DFT results

We ran r²SCAN on BaMgZnSn2 (space group I-4m2) and found that its EFG tensor eigenvalue V_zz for Ba is 5.02 ×10²¹ V/m², its asymmetry parameter of the electric field gradient at Ba is 0.00, its magnitude of the Ba quadrupole coupling constant is 28.6 MHz, its highest-frequency Ba NQR line is 14.3 MHz, its EFG tensor eigenvalue V_zz for Mg is -0.70 ×10²¹ V/m² and its asymmetry parameter of the electric field gradient at Mg is 0.00.

We ran vdW-DF3-opt2 on the (110) surface of tetragonal Hf₂RuRh (space group No. 123) (4.5 Å thick film) and found that its γ_surf is 2.01 J/m².

When rhombohedral MoNi₄ (space group No. 166) is calculated with EAM (force field), the volume per atom is 12.1 Å3/atom. Measurements on MoNi4 (I4/m) find a volume of 11.66 Å³/atom (diffraction).

When trigonal Cu₂ScCrO₄ (space group No. 164) is calculated with r²SCAN+U, the B/G is 2.90, the longitudinal sound velocity v_L is 6.83 km s⁻¹, the speed of sound (transverse waves) is 3.32 km s⁻¹, the Debye-averaged speed of sound is 3.73 km s⁻¹, the Debye temperature T_D is 487 K and the κ_L,min is 1.4 W m⁻¹ K⁻¹.

We ran r²SCAN on monoclinic Sr₂RhCu₆Zn (space group No. 12) and found that its spectral extent of optical hyperbolicity is 0.00 eV and its mean imaginary part of the interband dielectric function from 800 to 2500 nm is 35.

When P63/mmc MgMoN2(10-12) on P-4m2 Ga2AsP(100) [zincblende (110)] is calculated with r²SCAN+rVV10 with HSE06 band edges, the hole barrier from MgMoN₂ into Ga₂AsP is 1.19 eV and the electron barrier from Ga₂AsP into MgMoN₂ is 0.71 eV.

We ran r²SCAN on cubic ordered Hf₀.₅Ti₀.₅Nb (space group No. 216) and found that its CIELAB lightness L* is 73, its a* is 7, its CIE b* is -1 and its C*_ab is 7.

When tetragonal Cs₂BaNpF₈ (space group No. 119) is calculated with r²SCAN+U, the average Bader volume of Cs is 33.6 Å³, the average Bader volume of Ba is 25.8 Å³, the average Bader volume of Np is 16.0 Å³ and the average Bader volume of F is 15.7 Å³.

When tetragonal PtZn₃ (space group No. 139) is calculated with r²SCAN, the reflectance at 589 nm is 52.09 %, the refractive index at a wavelength of 589 nm is 2.975, the k at 589 nm is 3.007, the refractive index at a wavelength of 193 nm is 1.356 and the k at 193 nm is 2.058.

We ran r²SCAN on orthorhombic IrPTe (space group No. 29) and found that its lowest zone-center optical phonon frequency (negative if imaginary) is 114.1 1/cm, its average lattice thermal conductivity at 300 K is 31.36 W m⁻¹ K⁻¹ and its isotropic average of the lattice thermal conductivity tensor at 300 K in the absence of isotopic disorder is 34.27 W m⁻¹ K⁻¹.

When tetragonal Cs₂PoBr₂Cl₄ (space group No. 139) is calculated with HSE, the calculated band gap is 3.50 eV.

We ran r²SCAN+rVV10 on rhombohedral C₁₂H₃₀Cl₃CoN₆ (space group No. 148) and found that its electron band mass is 31.00 m_e.

We ran r²SCAN on an antimony dopant on a silicon site (site 3 of 3) in monoclinic ordered Ge₁.₅Si₁.₅C₂ (space group No. 5) (1 of 15 replaced) and found that its density of states within about 0.4 eV of the Fermi energy is 0.106 states/eV per atom.

When a vertical MoTeSe/PtSeTe heterostructure of monolayers is calculated with HSE06 with r²SCAN's spin-orbit shift, the calculated energy gap of PtSeTe is 1.131 eV and the calculated energy gap of MoTeSe is 1.592 eV.

We ran r²SCAN+rVV10 on Ca2Al2Se5 (space group P-3m1) (at 600 K) and found that its median group speed of heat-carrying modes in the direction of poorest heat conduction is 1.4 km s⁻¹ and its median relaxation time τ of the heat carriers in the most thermally resistive direction is 32 ps.

We ran r²SCAN+U+rVV10 on trigonal TiBr₂ (space group No. 164) and found that its largest local spin moment inside an integration sphere is 1.61 μB.